r²SCAN+rVV10 predicts that SbF3 (C2/m, No. 12) has a calculated smallest direct gap of 5.12 eV and a calculated Eg (with SOC) of 4.47 eV. Experimentally, SbF3 (Ama2) has an optical gap of 4.3 eV (UV-vis-NIR absorption edge).
N12-SX gives Sr5SSe4 (Immm, No. 71) (fixed Ba5SSe4 cell) a calculated lowest direct bandgap of 3.310 eV.